First-principles data

DFT-r2SCAN gives GdPb (P4/mmm) a maximum atomic magnetic moment μ_max of 7.48 μB, a μ_0M_s of 0.00 T, a magnitude of the spin polarisation P at the Fermi energy of 0.00 % and a magnetic energy difference ΔE = E_other − EFM (lowest-energy other order) of -17 meV per magnetic atom.
r2SCAN+rVV10 predicts that FeN₆P₃ (Pna2₁) has a maximum atomic magnetic moment μ_max of 3.66 μB, a μ_0M_s of 0.00 T and a magnetic energy difference ΔE = E_other − EFM (lowest-energy other order) of -45 meV per magnetic atom.
DFT-r2SCAN predicts that Cu₂O₄Ti (C2/c) has a maximum atomic magnetic moment μ_max of 0.65 μB, a μ_0M_s of 0.00 T and a magnetic energy difference ΔE = E_other − EFM (lowest-energy other order) of -3 meV per magnetic atom.
DFT-r2SCAN predicts that Fe₇W₆ (R-3m) has a maximum atomic magnetic moment μ_max of 2.63 μB, a μ_0M_s of 0.00 T, a magnitude of the spin polarisation P at the Fermi energy of 0.00 % and a magnetic energy difference ΔE = E_other − EFM (lowest-energy other order) of -10 meV per magnetic atom.
DFT-PBEsol gives ScTi₁₄FeC₁₅H (I-4m2) a maximum atomic magnetic moment μ_max of 1.20 μB, a μ_0M_s of 0.05 T, a magnitude of the spin polarisation P at the Fermi energy of 23 % and a magnetic energy difference ΔE = E_other − EFM (lowest-energy other order) of 7 meV per magnetic atom.
r2SCAN+U gives O₅Sr₃V (Pcca) (remark: the magnetic order is undecided) a maximum atomic magnetic moment μ_max of 0.77 μB, a μ_0M_s of 0.00 T and a magnetic energy difference ΔE = E_other − EFM (lowest-energy other order) of 0.0 meV per magnetic atom.
DFT-r2SCAN predicts that CrGa₅ (P-1) has a maximum atomic magnetic moment μ_max of 1.56 μB, a μ_0M_s of 0.00 T and a magnitude of the spin polarisation P at the Fermi energy of 0.00 %.
r2SCAN+rVV10 predicts that FeNa₄O₄ (P-1) has a maximum atomic magnetic moment μ_max of 2.83 μB, a μ_0M_s of 0.00 T and a magnetic energy difference ΔE = E_other − EFM (lowest-energy other order) of -8 meV per magnetic atom. In experiments on it, the ordered moment is 3.36 μB (for Fe, 2 K, neutron powder diffraction).